DFT results

Ga2SnTe (I-42d)
functional: PBEsol
c<sub>44</sub>: 29.77 GPa
ν<sub>VRH</sub>: 0.269
isotropic aggregate V<sub>P</sub>: 3.702 km s⁻¹
aggregate shear-wave velocity V<sub>S</sub>: 2.082 km s⁻¹
Debye temperature Θ<sub>D</sub> from the average sound velocity: 223.0 K

ZnSe0.8125Te0.1875/Zn0.875Cd0.125Se on MgS(110)
functional: HSE06+SOC
CBO (second layer relative to the first layer): -0.194 eV
VBO (first layer relative to the second layer): 0.318 eV
calculated energy gap of the first layer: 2.019 eV
calculated energy gap of the second layer: 2.143 eV

magnesium dititanate (MgTi<sub>2</sub>O<sub>5</sub>) (C2/c)
functional: r2SCAN
net magnetization: 0.00 μB per atom

Mg<sub>2</sub>SnSiN<sub>4</sub> (I-42m)
functional: HSE06
calculated bandgap energy: 2.67 eV

C<sub>10</sub>H<sub>14</sub>CrN<sub>2</sub>NaO<sub>8</sub> (C2/c)
functional: r2SCAN+rVV10
pressure coefficient of the band gap dE_g/dP: -28.0 meV/GPa
calculated band-gap deformation potential dE_g/d ln V: 0.57 eV
calculated volume deformation potential of the minimum direct band gap: -0.64 eV
logarithmic derivative of the magnetic moment with respect to volume: 0.02
hydrostatic bulk modulus: 20.4 GPa

NaZnPSe<sub>4</sub> (I-4)
functional: r2SCAN+rVV10 shifted to the HSE06 gap
optical absorption edge at 1 μm⁻¹ (direct transitions only): 3.18 eV
calculated onset energy in excess of the band gap E<sub>g</sub>: 0.23 eV
optical absorption edge at 10 μm⁻¹ (direct transitions only): 3.53 eV
direct optical absorption coefficient α at λ = 589 nm: 0.00 per μm
theoretical maximum power conversion efficiency of a 0.5 μm thick solar cell from direct absorption: 2.8 %

rubidium sodium telluride RbNa<sub>2</sub>Te<sub>2</sub> (P2<sub>1</sub>/m)
functional: r2SCAN+rVV10
imaginary part of the interband dielectric function at 3 eV: 2.7
imaginary part of the interband dielectric function at 5 eV: 6.7

TaCr2 (Fd-3m)
functional: r2SCAN
highest phonon energy ħω_max: 52 meV

N-niobium pentoxide (C2/m)
functional: MPB, on r2SCAN with the gap of HSE06
shortest wavelength with anomalous dispersion in a waveguide: 713 nm

bismuth chromium tungsten oxide BiCrWO<sub>6</sub> (P4<sub>2</sub>nm)
functional: r2SCAN+U
stiffness coefficient c<sub>11</sub>: 233 GPa
stiffness coefficient c<sub>12</sub>: 167 GPa
stiffness coefficient c<sub>13</sub>: 118 GPa
stiffness coefficient c<sub>33</sub>: 377 GPa
stiffness coefficient c<sub>44</sub>: 57.0 GPa
stiffness coefficient c<sub>66</sub>: 173 GPa

Cu<sub>5</sub>O<sub>2</sub>(SeO<sub>3</sub>)<sub>2</sub>Cl<sub>2</sub> (P2<sub>1</sub>/c)
functional: r2SCAN
volume per atom: 13.7 Å³ per atom
experimental value: volume = 13.49 Å³/atom (diffraction)

NaLa2IrO6 (P21/c), at 300 K
functional: r2SCAN
frequency at 50% cumulative lattice thermal conductivity: 48 cm-1
frequency at 90% cumulative lattice thermal conductivity: 123 cm-1

intermetallic Hf<sub>2</sub>NbAl (Cmcm)
functional: r2SCAN+SOC
remark: doubtful: it includes the strain energy of another functional's geometry
formation energy per atom: -0.25 eV per atom

barium manganese uranium sulfide Ba<sub>3</sub>MnU<sub>2</sub>S<sub>9</sub> (P-3m1)
functional: HSE06
calculated bandgap energy: 1.75 eV

strontium dysprosium oxide SrDy<sub>2</sub>O<sub>4</sub> (Pnma), calculated at 300 K
functional: r2SCAN
median mean free path of heat-carrying phonons: 25 nm
median v<sub>g</sub> of heat-carrying phonons: 2.6 km s⁻¹
median τ of heat-carrying phonons: 8.6 ps

calcium ruthenium oxide CaRuO<sub>4</sub> (I4<sub>1</sub>/amd)
functional: r2SCAN
modulus of rigidity: 25.4 GPa
modulus of elasticity: 68.6 GPa
Poisson coefficient: 0.35
density: 3.85 g/cm^3
hydrostatic bulk modulus: 75.7 GPa
universal anisotropy index A^U: 2.0